Computed values

Crystal; Space group; System; Functional; Result; experiment
hexagonal CoNi6Cu2; P-6m2; -; DFT (r2SCAN); heat of formation 0.1 eV per atom; -
monoclinic Tl4ZrSe4; C2/m; nanosheet, 2-layer stack; rev-vdW-DF2; conduction band minimum below the vacuum level 3.5 eV; -
monoclinic TiV2Se4; C2/m; -; DFT (r2SCAN); "average Ti vibrational frequency ω_av 191 cm⁻¹; average V vibrational frequency ω_av 195 cm⁻¹; average Se vibrational frequency ω_av 155 cm⁻¹"; -
tetragonal Cu2AlBS4; I-4; -; DFT (r2SCAN); "K/G 2.07; P-wave velocity V_P 6.71 km/s; transverse sound velocity 3.64 km/s; average elastic wave velocity v_m 4.06 km/s; Debye characteristic temperature 478 K; theoretical minimum κ_L 1.2 W m⁻¹ K⁻¹"; -
C14H20CoN18S2; P-1; -; r2SCAN+rVV10; "band gap pressure coefficient -12.5 meV/GPa; calculated derivative of the band gap with respect to ln V 0.15 eV; calculated slope of the minimum direct gap vs. ln(V/V_0) 0.08 eV; logarithmic volume derivative of the magnetic moment -0.01; bulk modulus (K) 11.8 GPa"; -
cubic Sn6SiO8; F-43m; -; r2SCAN+SOC; intrinsic thermopower at 900 K -568 uV/K; -
tetragonal SrEu3Mg4; P4/mmm; -; HISS; calculated E_gap 0.0 eV; -
orthorhombic BaLu2Te4; Pnma; (101) facet; DFT-PBEsol; γ_surf 0.6 J/m2; -
trigonal Mg2CdO3; P-3m1; calculated at 300 K; DFT (r2SCAN); "100 × F_cubic/F_harmonic at classical thermal displacements 16; 4ph percentage of the scattering rate of heat-carrying modes 7; percentage contribution of tunneling to thermal conductivity 4"; -
tetragonal SmRu4Sn6; I-42m; -; DFT (r2SCAN); heat of formation -0.3 eV per atom; -
tetragonal Ni8Pd; I4/mmm; -; DFT (r2SCAN); "average net Bader charge per Ni atom 0.05 e; average net Bader charge per Pd atom -0.40 e"; -
Rh6CuNiAl4; I4/mmm; -; DFT-PBEsol; volume 13 A^3/atom; -
Li8USe6; R-3; -; DFT (r2SCAN); "energy above the ground-state hull 9 meV/atom; cohesive energy per atom 3.68 eV per atom; density ρ 4.24 g/cm3; formation enthalpy with spin-orbit coupling -1.460 eV per atom"; -
orthorhombic AgCdF3; Pnma; element: Cd; r2SCAN-L; "average ¹¹³Cd NMR shielding σ_iso 3972 ppm; spread of ¹¹³Cd σ_iso over crystallographic sites 0 ppm"; -
Ni4Cu3Zn2; C2/m; -; DFT (r2SCAN); volume 11 A^3/atom; -
P-4m2 AlGaAs2(112) [zincblende (110)]/Fd-3m magnesium aluminate (110); -; -; r2SCAN+rVV10 with HSE06 band edges; "band offset VBM(AlGaAs2) − VBM(MgAl2O4) 3.90 eV; band offset CBM(AlGaAs2) − CBM(MgAl2O4) -1.62 eV"; -
monoclinic Ag2Zn8Al; C2/m; -; DFT (r2SCAN); "400–700 nm absorption cross section per volume of a sphere in water in the small-particle limit 8.3 μm²/μm³; 700–1350 nm absorption cross section per volume of a sphere in water in the small-particle limit 1.2 μm²/μm³"; -
orthorhombic La5PdBi2; Pnma; -; r2SCAN+rVV10; "average net Bader charge per La atom 1.08 e; average net Bader charge per Pd atom -1.97 e; average net Bader charge per Bi atom -1.72 e"; -
YHfPt2; P21/m; -; DFT (r2SCAN); ρλ product along the least favorable axis 28.7 ×10⁻¹⁶ Ω m²; -
CaC2-type lutetium dicarbide; -; -; DFT (r2SCAN); "ħω_p,a 6.9 eV; Drude plasma energy ħω_p in the c direction 8.5 eV"; -
monoclinic Y3Pt4Al2; C2/m; -; DFT (r2SCAN); "interband part of Im ε(ω) at a photon energy of 0.5 eV 75; interband part of Im ε(ω) at a photon energy of 0.75 eV 53; interband part of Im ε(ω) at a photon energy of 1 eV 39; interband part of Im ε(ω) at a photon energy of 1.25 eV 23; interband part of Im ε(ω) at a photon energy of 1.5 eV 15; interband part of Im ε(ω) at a photon energy of 2 eV 11"; -
CuP2; P21/c; on the r2SCAN structure; hybrid DFT (HSE06); calculated E_gap 1.5 eV; band gap 1.55 eV (optical absorption edge at room temperature)
tetragonal YRu2Si2; I4/mmm; -; DFT (r2SCAN); "one-dimensional rms displacement of Y atoms at 298 K 0.078 Å; one-dimensional rms displacement of Ru atoms at 298 K 0.059 Å; one-dimensional rms displacement of Si atoms at 298 K 0.066 Å"; -
monoclinic Rh4Ge3As; Pm; -; DFT (r2SCAN); g(E_F) 0.27 per eV per atom; -
trigonal GaAl3P2As2; P3m1; (11-20) facet, d_slab = 5.9 Å; hybrid DFT (HSE06); calculated E_gap 1.7 eV; -
tetragonal TiPt8; I4/mmm; [110] axis strained uniaxially by -1%; PET-MAD-S 1.6 (machine-learned potential); volume 15 A^3/atom; unstrained TiPt8 (I4/mmm): volume 14.96 Å³/atom (diffraction)
rhombohedral gadolinium aluminate (GdAlO3); R-3c; -; a learned potential, harmonic, on a structure that the potential relaxed and DFT didn't; "lowest Γ-point optical phonon frequency from a machine-learned potential (negative if imaginary) 40 cm⁻¹; highest zone-centre mode wavenumber from an ML force field neglecting LO/TO splitting 794 cm⁻¹; phonon ω_min over cell-doubling q (ML potential, < 0 if imaginary) 59 cm⁻¹; largest imaginary phonon frequency from a machine-learning potential (given as negative, 0 if none) 0 cm⁻¹; highest phonon frequency from a machine-learned interatomic potential 796 cm⁻¹; average phonon frequency from a machine-learning interatomic potential 395 cm⁻¹"; -
tetragonal ZrGaTl2; I4/mmm; -; r2SCAN-L; heat of formation 0.0 eV per atom; -
KZn(BH4)Cl2; P21/m; electrons; HSE06+SOC; maximum power factor divided by relaxation time at 300 K 3.1 ×10¹⁰ W/(m K² s); -
cubic IrPTe; P213; -; DFT (r2SCAN); "elastic constant C11 364 GPa; elastic constant C12 69.4 GPa; elastic constant C44 95.2 GPa"; -
monoclinic MgZn3Se2TeS; Cm; -; B1WC; calculated E_gap 2.2 eV; -
tetragonal Zn3BeSe4; I-42m; Se_i; r2SCAN with HSE06 band edges; "no-phonon line energy for electron trapping by the defect in charge state +1 2.52 eV; relaxation energy for electron capture in charge state +1 0.26 eV; mean phonon energy ħω for electron capture at q = +1 35 meV; HR factor S, lower limit (e⁻ capture, charge state +1) 7.5; classical NMP barrier (e⁻ capture, initial charge state +1) 4.87 eV; peak emission energy E_em for electron capture at charge +1 (if radiative) 2.26 eV"; -